DFT results

rVV10 predicts that O₆PbSc₂Ti in R32 (at 3 GPa) has a calculated smallest direct gap of 1.782 eV.

DFT (PBEsol) predicts that aluminium antimonide (-1.5% uniaxial strain along [110]) has a calculated band gap of 1.00 eV. Experiment gives unstrained AlSb (F-43m) a band gap of 1.63 eV (300 K).

PET-OMAD-S (machine-learned potential) predicts that KI in Pm-3m has a volume of 37.7 Å³ per atom. Experimentally, KI (Fm-3m) has a volume of 44.09 Å³/atom (diffraction).

r2SCAN+rVV10 predicts that copper germanium telluride in Imm2 has a bulk modulus of 58 GPa.

r2SCAN meta-GGA predicts that Cs2In3 in I4/mmm has a density of 4.98 g/cm³, an energy above competing phases of -16 meV/atom, a cohesive energy of 2.02 eV/atom and a states at Fermi level of 0.03 per eV per atom.

r2SCAN meta-GGA gives C₂N₄NaY in C2/m a volume of 14.2 Å³ per atom.

DFT (PBEsol) gives H₄Na₂Pt in I4/mmm a bulk modulus of 25 GPa.

r2SCAN meta-GGA gives BrF₅RbRu in P2₁/m a density of 3.81 g/cm³, an energy above competing phases of 23 meV/atom and a cohesive energy of 3.70 eV/atom.

GW (G₀W₀@PBE) predicts that B₃InN₄ in P4̄3m has a calculated band gap of 4.57 eV.

r2SCAN meta-GGA predicts that B₆NaNbW in R3m has a formation energy of -0.38 eV per atom.

DFT-LDA predicts that AsB₃N₂ in I4̄m2 has a hole mass (harmonic mean over directions) of 0.409 m_e.

r2SCAN meta-GGA predicts that AlLu₃N in Pm3̄m has a density of 9.60 g/cm³, an energy above competing phases of -34 meV/atom, a cohesive energy of 5.33 eV/atom and a states at Fermi level of 0.38 per eV per atom.

r2SCAN meta-GGA gives C₂TaTi in I4₁/amd a formation energy of -0.91 eV per atom.

r2SCAN+U predicts that cubic perovskite lanthanum cobaltate has a density of 7.48 g/cm³. In experiments on LaCoO3 (R-3c), the density is 7280 kg/m³, or 7.28 g/cm³ (298 K, from lattice constants).

HSE06@PBE predicts that GaP in F-43m (on the lattice of GaAs) has a calculated smallest direct gap of 1.658 eV. Experiment gives unstrained GaP (zincblende, F-43m) a smallest direct gap of 2.78 eV (300 K, at zone centre).

r2SCAN meta-GGA predicts that HfNNaO in R3̄m has a net magnetic moment of 0.00 μB per atom.

the RPA on the volume (on PBEsol's orbitals) predicts that KSe₂Y in R3̄m has a volume by the RPA of 28.44 Å³ per atom.

r2SCAN meta-GGA predicts that RbOH in Cmc21 has an electronic permittivity by r2SCAN of 2.51.

r2SCAN meta-GGA predicts that AsNiSr in P6₃/mmc has a formation energy of -0.88 eV per atom.

r2SCAN meta-GGA gives Cu₄F₁₃K₃ in I4/mmm a density of 4.20 g/cm³, a cohesive energy of 3.59 eV/atom and a states at Fermi level of 0.28 per eV per atom.

r2SCAN meta-GGA gives gallium(III) fluoride in Fd3̄m a formation energy of -2.88 eV per atom. When GaF3 (R-3c) is measured, the formation enthalpy is -1160 kJ/mol, or -3.01 eV/atom (298 K, thermochemical tables).

DFT (PBE) gives CeSi₂Tc in P1̄ a calculated band gap of 0.00 eV.

DFT (PBE) predicts that CVZr in R3m has a formation energy of -0.47 eV per atom.

HSE06 hybrid DFT gives disilicon dinitride oxide in Cc a calculated band gap of 6.61 eV.

DFT (PBEsol) predicts that YTaO4 in I-4m2 has a hole mass (harmonic mean over directions) of 2.871 m_e.

DFT (PBEsol) predicts that Heusler LiNi2Ge in Fm-3m has a bulk modulus of 151 GPa.

r2SCAN+rVV10 gives Cs₄P₃Ta in Immm a density of 4.02 g/cm³, an energy above competing phases of 160 meV/atom and a cohesive energy of 3.25 eV/atom.

r2SCAN+rVV10 gives grumiplucite (Bi₂HgS₄) a static dielectric constant of 45.0.

HSEsol predicts that Br₆GeK₂ in Fm3̄m has a calculated band gap of 1.65 eV.

r2SCAN meta-GGA gives ζ-Fe2N-type tungsten hemicarbide a density of 16.89 g/cm³, an energy above competing phases of 110 meV/atom, a cohesive energy of 7.86 eV/atom and a states at Fermi level of 0.45 per eV per atom. Experiment gives W2C (hexagonal) a density of 17.34 g/cm³ (theoretical) and a cohesive energy of 8.44 eV per atom (atomization energy from thermochemical data at 298 K).

r2SCAN meta-GGA gives CaGa₂Ir₃ in P6/mmm a net magnetic moment of 0.00 μB per atom.

r2SCAN+rVV10 predicts that Bi₂Li₃Sc in I4̄2d has a density of 5.26 g/cm³, an energy above competing phases of 50 meV/atom and a cohesive energy of 3.01 eV/atom.